Simulation summary

## tetragonal WSi$_2$ (I4/mmm)
revTPSS results
a-axis length: 3.194 Å
unit cell dimension c: 7.813 Å
measured: a = 3.2, c = 7.81 Å (C11b)

## demicheleite-(I) (BiSI) (Pnma)
optB88-vdW results
a-axis length: 8.615 Å
b: 4.197 Å
unit cell dimension c: 10.493 Å
measured: a = 8.516, b = 4.176, c = 10.264 Å (powder, 300 K, synchrotron XRD, on the paper's own axes)

## TaW5 (Cmmm), at 3 GPa
r²SCAN results
a-axis length: 4.489 Å
b: 9.541 Å
unit cell dimension c: 4.489 Å
crystallographic density D$_x$: 19.00 g/cm³
mean distance to the closest neighbouring atom: 2.740 Å
shortest center-to-vertex distance in the W coordination polyhedron: 2.729 Å

## MgTl2CdF6 (P4/mmm), at 6 GPa
HSE06 results
a-axis length: 4.211 Å
unit cell dimension c: 8.310 Å
crystallographic density D$_x$: 7.432 g/cm³
mean distance to the closest neighbouring atom: 2.202 Å
shortest center-to-vertex distance in the F coordination polyhedron: 1.899 Å
longest F bond length in the first coordination shell: 2.105 Å

## Cu2 La1 Sb2 (Cmme), Cd$_{\mathrm{Sb}}$ center (4-fold site), 1 in 12
r²SCAN results
a-axis length: 6.445 Å
b: 6.451 Å
unit cell dimension c: 10.45 Å
⟨d$_{NN}$⟩ (dopant site, 4-fold coordination): 2.649 Å
relative change in mean atomic volume: -1.054 %

## C3 Mo1 Ti2 W1 (P1)
r²SCAN results
a-axis length: 3.041 Å
b: 5.257 Å
unit cell dimension c: 5.261 Å

## NiAl2O4 (I41/amd), Ru substituting for Al, 1 in 8
PBEsol results
a-axis length: 5.736 Å
unit cell dimension c: 8.118 Å
⟨d$_{NN}$⟩ (dopant site, 6-fold coordination): 2.035 Å
relative change in mean atomic volume: 1.616 %

## chalcopyrite CuGaS2 (I-42d), C substituting for Ga, 25% C
r²SCAN results
a-axis length: 5.255 Å
unit cell dimension c: 10.31 Å
⟨d$_{NN}$⟩ (dopant site, 4-fold coordination): 2.066 Å
relative change in mean atomic volume: -4.425 %

## C15 TaCr$_2$, Au$_{\mathrm{Ta}}$ center, 1 in 8
r²SCAN results
a-axis length: 6.879 Å
⟨d$_{NN}$⟩ (dopant site, 16-fold coordination): 2.873 Å
relative change in mean atomic volume: -0.632 %

## Co3 Fe2 (P3m1)
PBEsol results
a-axis length: 2.462 Å
unit cell dimension c: 20.47 Å
crystallographic density D$_x$: 8.917 g/cm³
mean distance to the closest neighbouring atom: 2.446 Å
shortest center-to-vertex distance in the Fe coordination polyhedron: 2.462 Å
longest Fe bond length in the first coordination shell: 2.575 Å

## chalcopyrite ZnSnP2 (I-42d), +1% biaxial strain in the (110) plane
HSE06 results
a-axis length: 5.679 Å
unit cell dimension c: 11.45 Å
crystallographic density D$_x$: 4.425 g/cm³
mean distance to the closest neighbouring atom: 2.434 Å
shortest center-to-vertex distance in the P coordination polyhedron: 2.405 Å
longest P bond length in the first coordination shell: 2.527 Å
measured: unstrained ZnSnP2 (chalcopyrite, I-42d): a = 5.65, c = 11.3 Å (298 K), density = 4.527 g/cm³ (X-ray)

## As4 Cu1 Zr2 (P$\bar{4}$m2)
r²SCAN results
a-axis length: 3.759 Å
unit cell dimension c: 9.181 Å

## Ga6AlN2As5 (Cm)
HSE06 results
a-axis length: 12.42 Å
b: 3.799 Å
unit cell dimension c: 11.25 Å
crystallographic density D$_x$: 5.326 g/cm³
mean distance to the closest neighbouring atom: 2.219 Å
β (conventional cell): 94.94 degrees

## monoclinic Ga$_2$S$_3$
HSEsol results
a-axis length: 11.133 Å
b: 6.398 Å
unit cell dimension c: 6.994 Å
interaxial angle β: 121.11 degrees
measured: a = 11.117 Å (monoclinic ordered metal-deficient zinc blende, Cc setting, powder XRD, on the paper's own axes)

## Ge3 Se1 Te2 (P$\bar{3}$m1)
r²SCAN results
a-axis length: 4.144 Å
unit cell dimension c: 10.10 Å
crystallographic density D$_x$: 6.104 g/cm³
mean distance to the closest neighbouring atom: 2.906 Å

## Al1 Cs2 F6 Na1 (Fm$\bar{3}$m)
r²SCAN results
a-axis length: 8.598 Å
crystallographic density D$_x$: 4.491 g/cm³
mean distance to the closest neighbouring atom: 2.143 Å
mean nearest-neighbor distance d$_{NN}$(F): 1.837 Å
measured: a = 8.628 Å (cubic elpasolite, high-pressure form)

## As1 Nb1 (I4$_1$md)
r²SCAN results
a-axis length: 3.458 Å
unit cell dimension c: 11.77 Å
crystallographic density D$_x$: 7.922 g/cm³
mean distance to the closest neighbouring atom: 2.624 Å
average distance between Nb and its 6 nearest neighbours: 2.628 Å
measured: a = 3.453, c = 11.672 Å, density = 7.93 g/cm³ (tetragonal)

## C8H18As2O4 (C2/m)
HSE06+D3 results
remark: doubtful: two programs disagree under rVV10
a-axis length: 13.06 Å

## HfZrO4 (Pc), +1% biaxial strain in the (001) plane
r²SCAN results
a-axis length: 5.130 Å
b: 5.102 Å
unit cell dimension c: 5.231 Å
crystallographic density D$_x$: 8.095 g/cm³
mean distance to the closest neighbouring atom: 2.074 Å
shortest center-to-vertex distance in the Zr coordination polyhedron: 2.044 Å

## beta-BaZrF$_6$, +1.5% biaxial strain in the (001) plane
HSE06 results
a-axis length: 7.785 Å
b: 11.55 Å
unit cell dimension c: 5.457 Å
crystallographic density D$_x$: 4.636 g/cm³
mean distance to the closest neighbouring atom: 2.160 Å
shortest center-to-vertex distance in the Zr coordination polyhedron: 2.026 Å
measured: BaZrF6 (Cmme): a = 7.681, b = 11.357, c = 5.511 Å (293 K, X-ray diffraction, on the paper's own axes)

## alpha-MnAs (P63/mmc)
r2SCAN+rVV10 results
a-axis length: 3.730 Å
unit cell dimension c: 5.670 Å
measured: a = 3.71, c = 5.69 Å (NiAs type)

## Ag5SbS4 (Cmc21)
HSE06 results
a-axis length: 7.766 Å
b: 12.533 Å
unit cell dimension c: 9.020 Å
measured: a = 7.84, b = 12.47, c = 8.54 Å (diffraction, on the paper's own axes)

## Cd5 S1 Se1 Te3 (R3m), -0.8% uniaxial strain along [0001]
HSE06 results
a-axis length: 4.495 Å
unit cell dimension c: 54.61 Å
crystallographic density D$_x$: 5.505 g/cm³
mean distance to the closest neighbouring atom: 2.694 Å
shortest center-to-vertex distance in the Se coordination polyhedron: 2.650 Å
longest Se bond length in the first coordination shell: 2.709 Å

## A15 Cr$_3$Ga
HSE06+D3 results
a-axis length: 4.891 Å
measured: a = 4.645 Å (Cr3Si type)

## Ag2 Ge1 La1 Sb1 (P4/nmm)
r²SCAN results
a-axis length: 4.519 Å
unit cell dimension c: 11.41 Å
crystallographic density D$_x$: 7.822 g/cm³
mean distance to the closest neighbouring atom: 2.841 Å

## C2 In1 S1 Sc4 (P$\bar{6}$m2), Si$_{\mathrm{In}}$ center, 1 in 4
r²SCAN results
a-axis length: 3.396 Å
unit cell dimension c: 13.45 Å
⟨d$_{NN}$⟩ (dopant site, 12-fold coordination): 3.307 Å
relative change in mean atomic volume: -1.420 %

## Hf1 Pt2 Se6 (C2/m)
r2SCAN+rVV10 results
a-axis length: 13.87 Å
b: 3.730 Å
unit cell dimension c: 8.305 Å
crystallographic density D$_x$: 8.352 g/cm³
mean distance to the closest neighbouring atom: 2.537 Å
β (conventional cell): 105.3 degrees

## Au1 Fe2 Rh1 (C2/m)
r²SCAN results
a-axis length: 5.487 Å
b: 5.491 Å
unit cell dimension c: 3.728 Å
crystallographic density D$_x$: 12.17 g/cm³
mean distance to the closest neighbouring atom: 2.690 Å
average distance between Rh and its 12 nearest neighbours: 2.709 Å

## Fe2 O4 Ti1 (Imma)
PBEsol results
a-axis length: 5.757 Å
b: 5.967 Å
unit cell dimension c: 8.416 Å

## Cl1 Cr1 S1, freestanding sheet
r2SCAN+rVV10 results
a-axis length: 3.419 Å
mean distance to the closest neighbouring atom: 2.380 Å
thickness excluding van der Waals radii: 2.736 Å

## half-Heusler MnPtSn (F-43m)
r2SCAN+rVV10 results
a-axis length: 6.180 Å
measured: a = 6.264 Å (polycrystal)

## As2 Cr1 Zr6 (P$\bar{6}$2m), at 10 GPa
r²SCAN results
a-axis length: 7.336 Å
unit cell dimension c: 3.534 Å
crystallographic density D$_x$: 7.553 g/cm³
mean distance to the closest neighbouring atom: 2.696 Å
shortest center-to-vertex distance in the Cr coordination polyhedron: 2.540 Å
longest Cr bond length in the first coordination shell: 2.540 Å